First-principles data

| compound | space group | case | functional | remark | result | observed |
|---|---|---|---|---|---|---|
| Ag2 Ba1 Se4 Sn1 | I222, no. 23 | - | r2SCAN + spin-orbit coupling | The undoped crystal's own electrons and holes change the coefficient by 10 μV/K or more up to 10¹⁸ per cm³ at 600 K and up to 10¹⁹ at 900 K, and the second set's often at heavier doping and lower temperature too. Those values hang on the gap, and on giving electrons and holes the same relaxation time. r2SCAN usually makes a gap too narrow. HSE06 gives these bands a gap of 0.88 eV | undoped carriers of each sign (300 K) 1.4e+15 per cm³; undoped carriers of each sign (600 K) 2.5e+17 per cm³; undoped carriers of each sign (900 K) 2.3e+18 per cm³ | - |
| ScNiCu | Pnma | - | r2SCAN | - | resistivity at 300 K 22.9 μΩ cm | - |
| Al2 As2 O7 Rb2 | P-3m1, no. 164 | - | r2SCAN | - | mean Bader basin volume (Rb) 24.4 Å³; mean Bader basin volume (Al) 3.6 Å³; mean Bader basin volume (As) 21.2 Å³; mean Bader basin volume (O) 17.7 Å³ | - |
| As2 Ba2 Ge1 | P2_1/c, no. 14 | at 300 K | r2SCAN+rVV10 | - | frequency below which heat is carried (50%) 33 cm-1; frequency below which heat is carried (90%) 80 cm-1 | - |
| ordered Rb0.5K1.5AuAs | Pm, no. 6 | - | r2SCAN+rVV10 | - | isochoric specific heat at 298 K 0.261 J/(g K) | - |
| Co1 In5 La1 | P4/mmm, no. 123 | - | r2SCAN | - | lattice constant a 4.638 Å; lattice constant c 7.633 Å; density 7.807 g/cm³; mean distance to the nearest neighbour 2.882 Å; shortest distance from Co to its first shell of neighbours 2.723 Å; longest distance from Co to its first shell of neighbours 2.723 Å | a = 4.639, c = 7.615 Å |
| In4 Sc1 Y3 | P4/mmm, no. 123 | - | r2SCAN | - | field gradient Vzz (Sc) 0.30 ×10²¹ V/m²; field gradient's asymmetry (Sc) 0.00; quadrupole coupling size (Sc) 1.60 MHz; highest NQR line (Sc) 0.343 MHz | - |
| C9H11CdClN6O | P-1, no. 2 | - | r2SCAN + spin-orbit coupling | - | valence spin splitting 0.00 meV; valence spin splitting coefficient α 0.00 eV Å; conduction spin splitting 0.00 meV; conduction spin splitting coefficient α 0.00 eV Å | - |
| Fe2 Ge1 Ir1 | F-43m, no. 216 | - | r2SCAN | - | states at the Fermi level 0.54 per eV per atom | - |
| Nb5 V1 | Cmmm, no. 65 | - | r2SCAN+rVV10 | - | volume 17.1 Å³/atom | - |
| Cs1 Ga1 Ge4 Se10 | I-4, no. 82 | - | r2SCAN+rVV10 | - | density 3.65 g/cm³; energy above competing phases 29 meV/atom; cohesive energy 3.44 eV/atom | - |
| ordered Mg0.125Zn0.875O | Cm, no. 8 | hole-type charge carriers | r2SCAN + spin-orbit coupling | - | Seebeck coefficient at 300 K (doping 1e+18 per cm³) 642 μV/K; Seebeck coefficient at 300 K (doping 1e+19 per cm³) 445 μV/K; Seebeck coefficient at 300 K (doping 1e+20 per cm³) 257 μV/K; Seebeck coefficient at 300 K (doping 1e+21 per cm³) 108 μV/K | - |